| Compound | Space group | System | Functional | Remark | Result | experiment |
|---|---|---|---|---|---|---|
| BaPtAuSn2 | P4/nmm | (101) surface, ending in 2 Ba over AuSn and, on the other side, ending in AuSn over PtSn | r²SCAN | - | mean specific surface energy 0.84 J m-2; half the trace of the mean surface stress tensor (tensile positive) 1.1 N/m | - |
| Ru2NbAl | P4/mmm | - | r²SCAN | - | E_form -0.7 eV/atom | - |
| Cu (copper) | - | - | GGA-PBEsol | - | calculated bandgap energy 0.0 eV | band gap 0 eV (a metal, no gap) |
| Ni2As2O7 (nickel pyroarsenate) | P1 | - | r2SCAN+U | - | E_hull 25 meV/atom; volumetric mass density 4.99 g/cm^3 | - |
| ScBaO2F | P4/mmm | - | r²SCAN | - | volume per atom 14 Å³ per atom | - |
| Ge3S2Cl2 | C2/m | - | r2SCAN+rVV10 | - | E_form -0.5 eV/atom | - |
| Al7GaN8 | Cm | Mg incorporated on the Al sublattice, site 2a at 0.09 0 0.67 | r2SCAN with HSE06 band edges | further charges may be stable | number of unpaired electrons per defect of charge 0 1; number of unpaired electrons per defect of charge -1 0.00 | - |
| Cr2NiScO6 | R3 | - | r²SCAN | not the ground state | reflectivity R(λ = 589 nm) 18.42 %; refractive index at 589 nm 2.486; extinction coefficient k at 589 nm 0.196; refractive index at 193 nm 1.967; extinction coefficient k at 193 nm 1.300 | - |
| Y3AlSe2 | Immm | - | r2SCAN+rVV10 | metallic, and in good metals electrons carry most of the heat | Pugh's ratio B/G 1.59; longitudinal wave speed cL 5.10 km s⁻¹; vt 2.98 km s⁻¹; Debye sound velocity vD 3.31 km s⁻¹; Debye temperature 337 K; κ_min 0.72 W/(m·K) | - |
| Ni4CaAs3 | P4/mmm | - | r²SCAN | - | Tc (μ* = 0.10) 2.3 K; Tc (μ* = 0.16) 0.88 K | - |
| C28H20N4O10 | P-1 | - | r2SCAN+rVV10 shifted to the HSE06 gap | - | static index of refraction (electronic only) 2.03; high-frequency dielectric constant 4.13; refractive index at 589 nm 2.25; long-wavelength Δn 0.819; Δn at 589 nm 1.362; direct-transition absorption onset at α = 1 × 10⁴ cm⁻¹ 1.60 eV | - |
| GaN channel with a Si0.6La0.4O1.8 dielectric | - | - | r2SCAN with hybrid band edges | a learned potential made the glass | valence-band offset ΔEv (barrier for holes) 1.071 eV | - |
| amorphous Ge0.5Se0.39Sb0.11 | - | - | r2SCAN+rVV10 | a learned potential made the glass; this method failed its lab check; its conductivities tend to be low | Allen–Feldman κ at 600 K 0.207 W/(m·K) | - |
| alpha-tin monosulfide | Pnma | +2% biaxial strain in the (100) plane | r²SCAN | - | min. optical phonon freq. at Γ (imag. as negative) 40.57 cm^-1; lattice thermal conductivity at 300 K, averaged over x, y and z 2.371 W/(m·K); Tr(κL)/3 at 300 K with zero isotopic mass variance 2.424 W/(m·K) | unstrained SnS (Pnma): thermal conductivity 1.918 W/(m K) (polycrystal, 99% dense, 323 K, total conductivity from thermal diffusivity) |
| CaFe2O4 (calcium ferrite) | Pmmn | - | HSE | - | calculated direct gap Eg^dir 2.49 eV | CaFe2O4 (orthorhombic, Pnma): band gap 1.9 eV |
| Sn2Ca7GeN2 | Cmmm | - | r²SCAN | - | avg. Bader vol. (Ca) 14.7 Å³; avg. Bader vol. (Sn) 44.9 Å³; avg. Bader vol. (Ge) 48.0 Å³; avg. Bader vol. (N) 20.0 Å³ | - |
| Ca2Sn2O5Cl2 | I4/mmm | - | r2SCAN+rVV10 | - | calculated bandgap energy 2.3 eV | - |
| Mg2TeS | I-42d | (110) surface, ending in Mg over TeS | r2SCAN+rVV10 | - | perpendicular relaxation of the outermost magnesium atoms away from the slab's central plane -0.48 Å | - |
| K3PO3S | R3c | - | r²SCAN | - | ab-plane effective electron mass 0.50 m_0; electron effective mass along c 0.42 m_0 | - |
| Im-3m Mo(100) on R3m GeTe(11-20) | - | - | r2SCAN+rVV10 | - | closest atomic contact across the interface 2.51 Å; interface dipole Δ -0.67 eV | - |
| Sn4Ag3CuLa2 | P-4m2 | - | r²SCAN | - | L* 78; CIELAB a* 1; b* coordinate in CIELAB colour space -1; metric chroma C*ab 1 | - |
| AuBaP(0001) surface | P63/mmc | outermost layer half a layer of AuP, subsurface Ba | r2SCAN+rVV10 | - | mean tensile surface stress (τ11 + τ22)/2 -0.5 N/m | - |
| Cu(110)–single-layer PtSe2 interface | - | - | r2SCAN+rVV10 | - | unrelaxed work of separation W_sep 1.277 J m-2; interfacial separation d_int 2.076 Å; WF of the contact 4.517 eV; change in E_vac after adding the 2D layer 0.344 eV | - |
| RbSnO5As | Pna21 | - | r2SCAN with spin–orbit coupling | - | VB spin splitting 0.00 meV; conduction band spin-splitting energy 0.00 meV | - |
| CsTh2P3O12 | C2/c | - | r2SCAN with spin–orbit coupling | - | r2SCAN gap with SOC 5.23 eV | - |
| KOsH2Cl8 | P-1 | - | r2SCAN+rVV10 | - | dNN(H–Cl) 1.31 Å; dNN(Os–Cl) 2.29 Å; dNN(K–Cl) 3.32 Å | - |
| amorphous aluminum silicon oxynitride (Al0.73Si0.27O0.767N0.579) | - | - | r²SCAN | a learned potential made the glass | dielectric constant κ (static) 9.013 | - |
| Hf4TaRu5 | P4/mmm | (215) surface | r²SCAN | - | work function Φ 3.6 eV | - |
| Sn2MgSc2 | P4/mbm | - | r²SCAN | - | occupation n_3d per Sc atom 2.0; EF-referenced center of mass of the occupied Sc 3d partial DOS -1.60 eV; occupation n_5s per Sn atom 1.5; EF-referenced center of mass of the occupied Sn 5s partial DOS -7.98 eV; occupation n_5p per Sn atom 3.4; EF-referenced center of mass of the occupied Sn 5p partial DOS -2.82 eV | - |
| GaPd2Mg2Sc | Pmc21 | - | r²SCAN | - | interband part of Im ε(ω) at a photon energy of 3 eV 9.9; interband part of Im ε(ω) at a photon energy of 5 eV 4.8 | - |
| Ga5Pd2Mg5 | C2/m | - | r²SCAN | - | interband part of Im ε(ω) at a photon energy of 3 eV 11; interband part of Im ε(ω) at a photon energy of 5 eV 4.2 | - |
| MnMgBr6 | P-31m | - | r2SCAN with spin–orbit coupling | - | magnetization due to electron spin 0.15 T | - |